| Compound | Symmetry | System | Functional | Remark | Result | lab value |
|---|---|---|---|---|---|---|
| LiIrPb2O6 | R3 | magnesium at the lithium position, on 1 of 4 sublattice sites | DFT-r2SCAN | - | N(E) within ~0.4 eV of E_F 0.380 states/eV per atom | - |
| Tl3InGa2I6 | C2/m | - | r2SCAN+rVV10 | - | volume 39.2 Å3/atom | - |
| Li2ZnSnSe4 | Pc | electrons | HSE06+SOC | - | Seebeck coefficient S at T = 600 K and doping concentration 1e+18 cm⁻³ -492 uV/K; Seebeck coefficient S at T = 600 K and doping concentration 1e+19 cm⁻³ -304 uV/K; Seebeck coefficient S at T = 600 K and doping concentration 1e+20 cm⁻³ -175 uV/K; Seebeck coefficient S at T = 600 K and doping concentration 1e+21 cm⁻³ -88 uV/K | - |
| MgHgTe2 | P3m1 | - | r2SCAN+rVV10 shifted to the HSE06 gap | - | calculated onset energy in excess of the band gap E_g 0.07 eV; threshold energy for direct absorption of 10 per micrometer 1.98 eV; absorption coefficient at 589 nm from direct transitions 16 per μm; ideal solar cell efficiency η (thickness L = 0.5 μm, direct absorption) 29.5 % | - |
| AgNiF5(100) | C2/c | terminated by F over F and AgNiF | r2SCAN+U | - | atom-projected moment m of the Ni atoms closest to the surface 1.69 Bohr magnetons | - |
| Ho2Fe2Si2C | C2/m | - | DFT-r2SCAN | With all its spins parallel, the crystal lies 32 meV per spin above this order in r2SCAN, which is far less than in the model. So its spins don't follow the model, and none of these values can be relied on | average on-site plus induced spin moment μ_s per Fe 1.29 Bohr magnetons | - |
| double perovskite calcium orthotellurate | - | hydrogen at an interstitial site, in the growth regime where the defect forms most readily | r2SCAN with HSE06 band edges | - | ΔE_f(q = +1) with the Fermi energy at the VBM -1.82 eV; ΔE_f(q = 0) with the Fermi energy at the VBM 2.41 eV; ΔE_f(q = -1) with the Fermi energy at the VBM 6.20 eV | - |
| CmCO | C2/m | - | DFT-r2SCAN | - | Cm 6d orbital occupancy per atom 1.3; center of gravity of occupied Cm 6d states relative to the valence band edge E_v -3.08 eV; Cm 5f orbital occupancy per atom 7.1; center of gravity of occupied Cm 5f states relative to the valence band edge E_v -1.20 eV; C 2p PDOS per atom integrated over occupied states 2.8; band center ε_2p − E_VBM of occupied C states -2.42 eV | - |
| Cr3MoSe8 | Pm | at 300 K | r2SCAN+rVV10 | - | median mean free path Λ of thermal energy carriers 96 nm; median velocity of the phonons responsible for heat conduction 2.6 km s⁻¹; median relaxation time of heat-carrying phonons 29 ps | - |
| L12 TiPd3 | - | - | PBEsol+DMFT | - | largest paramagnetic-state d-shell local moment at long times 0.198 Bohr magnetons; largest equal-time local magnetic moment of any d shell 1.602 Bohr magnetons; mass enhancement factor 1.220 | - |
| BeZn3Se3Te | P3m1 | - | DFT-r2SCAN | - | wavenumber of the lowest-lying optical phonon at the Brillouin zone centre (negative if imaginary) 39.51 cm-1; direction-averaged lattice contribution to the thermal conductivity at 300 K 9.146 W/mK; κ_ph(300 K) perpendicular to the c axis 10.01 W/mK; directionally averaged lattice thermal conductivity at 300 K without isotope scattering 9.485 W/mK | - |
| Ta2Pd3Se8 | Pbam | palladium-on-tantalum antisite defect | r2SCAN with HSE06 band edges | - | ZPL energy for electron capture by the +1 charge state 0.71 eV; E_rel (e⁻ capture at q = +1) 0.08 eV; PL peak position for radiative electron capture by the +1 charge state 0.63 eV; emission FWHM at 300 K for electron capture in charge state +1 0.15 eV | - |
| Ca3Ru2Ge4 | C2/m | - | DFT-r2SCAN | - | volume 20.7 Å3/atom | - |
| HgMnTeO6 | P312 | - | r2SCAN+U | - | Mn-site μ_spin magnitude (incl. SOC) 2.63 Bohr magnetons; total spin mag. moment incl. SO coupling 3.00 μB per formula unit | - |
| Zr3Ni4Ge4 | Immm | - | DFT-r2SCAN | - | ε_1 at 633 nm 5.8; imaginary dielectric function ε_2(633 nm) 20 | - |
| amorphous Hf36La31Ti17Al16 oxide | - | - | r2SCAN+rVV10 | a learned potential made the glass | density ρ 6.677 g/cm^3; elastic modulus 120 GPa; ⟨CN_cation⟩ 6.22; average bond length 2.192 Å; formation energy E_f -3.62 eV atom⁻¹ | - |
| ordered PbTe0.75Se0.25 | P2/c | - | G0W0@r2SCAN (with r2SCAN's spin-orbit coupling added) | - | calculated lowest direct energy gap at the G0W0 level including spin–orbit interaction 0.31 eV; calculated minimum direct gap minus fundamental gap from G0W0 with spin-orbit coupling 0.00 eV | - |
| In2Ga2P3As | Fmm2 | aluminum at the gallium position, on 1 of 8 sublattice sites | DFT-r2SCAN | - | lattice parameter a 8.067 Å; unit cell dimension b 8.098 Å; unit-cell parameter c 11.52 Å; ⟨d⟩ from the doped site to its 4 NNs 2.412 Å; volume change per atom 0.025 % | - |
| Mg3V2O8 (magnesium orthovanadate) | Cmce | temperature: 300, mass of: Mg, mass: 65.4 | Boltzmann equation in r2SCAN, with Mg's mass set to 65.4 | - | coherence fraction κ_C/(κ_P + κ_C) at 300 K from r2SCAN BTE calculations with one element's mass modified 6.00 %; four-phonon scattering fraction for heat-carrying modes at 300 K from the Boltzmann transport equation with r2SCAN and an altered atomic mass for one element 4.0 %; mean free path Λ_50 at which the normalized cumulative κ_lat reaches 0.5 (r²SCAN BTE, one element's mass modified, T = 300 K) 68.1 nm; BTE-calculated LTC along the a axis at 300 K using r2SCAN with one element assigned a different mass 7.44 W/mK; b-direction κ_ph at 300 K from the Peierls–Boltzmann equation at the r²SCAN level, with one element assigned a different atomic mass 6.35 W/mK; r²SCAN Boltzmann transport lattice thermal conductivity κ_lat along c at 300 K with an artificial mass for one element 8.12 W/mK | - |
| Cu2GaS3 | Cc | - | DFT-r2SCAN | - | principal EFG component V_zz at the Ga site -2.66 ×10²¹ V/m²; η of the EFG at Ga 0.82; abs(C_Q) for Ga 11.0 MHz; highest-frequency Ga NQR line 6.09 MHz | - |
| thenardite-type cadmium orthosilicate | - | free holes | HSE06+SOC | - | maximum PF/τ at 300 K 16 ×10¹⁰ W/(m K² s); maximum PF/τ at 600 K 32 ×10¹⁰ W/(m K² s); maximum PF/τ at 900 K 38 ×10¹⁰ W/(m K² s) | - |
| MnGa2Se4 (manganese gallium selenide) | I-42m | - | DFT-r2SCAN | - | Weiss temperature θ_W -62 K | MnGa2Se4 (I-4): Curie-Weiss temperature -23 K (give or take 2, by magnetic susceptibility, on a powder) |
| SbSe2 | C2/m | - | r2SCAN+rVV10 | - | mean Bader effective charge Q_B of Sb 1.01 e; mean Bader effective charge Q_B of Se -0.51 e | - |
| CaRhIrAl2 | P4/nmm | - | DFT-r2SCAN | metallic, and in good metals electrons carry most of the heat | K/G 3.18; longitudinal speed of sound 4.88 km s⁻¹; speed of sound (transverse waves) 2.30 km s⁻¹; average speed of sound 2.59 km s⁻¹; Debye temperature θ_D 294 K; lower limit of lattice thermal conductivity 0.77 W/mK | - |
| Rb2Ac2HfS6 | C2/m | - | DFT-HSE06 | - | calculated energy gap 3.42 eV | - |
| C10H12I4N2Pb | P21/c | - | r2SCAN+rVV10 | - | effective mass of holes at 3° to the c-axis 0.50 m0; m*_h,b 0.51 m0; hole effective mass at 3 degrees from the direction perpendicular to the bc plane 1.4 m0 | - |
| Ir2Rh4Al3Cd3 | Pmmm | - | PET-OMat-S (machine-learned potential) | - | B_0 163 GPa | - |
| monolayer HfS2 on Tl(10-10) | - | - | r2SCAN+rVV10 with HSE06 band edges | this method failed a lab check: a barrier's change between two contacts, against spectra | Φ_Bn 0.238 eV; Φ_Bp 1.815 eV | - |
| Heusler Ni2MnSn | Fm-3m | - | PBE+D3 | - | spin moment at the Ni site 0.24 Bohr magnetons; spin moment at the Mn site 3.47 Bohr magnetons | - |
| CaF2(111) (Fm-3m)/ZrS2(0001) (P-3m1) interface | - | - | r2SCAN+rVV10 | - | work of separation 0.290 J m⁻²; minimum distance across the interface d_min 3.24 Å; interfacial dipole 0.429 eV | - |
| Ta3Mn2Pd | P4/mmm | - | DFT-PBEsol | - | density ρ 14.36 g/cm^3; mean distance to the closest neighbouring atom 2.638 Å; lattice parameter a 2.949 Å; unit-cell parameter c 10.09 Å; Ta-site bond distance averaged over the first neighbor shell 2.803 Å | - |
| Mg2OS(001) | Pmmn | terminated by MgS over O | DFT-r2SCAN | - | depth of empty surface states below the conduction band minimum 0.54 eV; mean tensile surface stress (τ_11 + τ_22)/2 2.4 N/m | - |